Mn2Nb (MgZn2 type (C14), P63/mmc, 12 atoms per cell) | lab-measured | unit cell volume 165.1 Å³
BaIF (P4/nmm, Z = 2, diffraction) | lab-measured | unit cell volume 172.5 Å³
Be2Fe (P63/mmc, 12 atoms per cell, diffraction) | lab-measured | unit cell volume 106.1 Å³
Ag2CrO4 (Pnma, Z = 4) | lab-measured | unit cell volume 391.9 Å³
BaSe3 (P-421m, 8 atoms per cell, powder, Guinier X-ray diffraction) | lab-measured | unit cell volume 225.2 Å³
Tm2Ni21B6 (Fm-3m, 116 atoms per cell, 298 K) | lab-measured | unit cell volume 1202 Å³
MgZn2 (simple hexagonal, P63/mmc, Z = 4, coherent precipitate in aged Mg-5.5Zn) | lab-measured | unit cell volume 199 Å³
Ho2CF2 (P-3m1, 5 atoms per cell, powder XRD) | lab-measured | unit cell volume 72.52 Å³
C8H10N2OS (P-1, 44 atoms per cell, 100 K, diffraction) | lab-measured | unit cell volume 437 Å³
PbMoO4 (scheelite, I41/a, 24 atoms per cell) | lab-measured | unit cell volume 364.4 Å³
SnS2 (trigonal layered, P-3m1, Z = 1, single crystal, single-crystal XRD) | lab-measured | unit cell volume 67.83 Å³
GeSb6Te10 (trigonal, R-3m, hexagonal axes, 51 atoms per cell) | lab-measured | unit cell volume 1599 Å³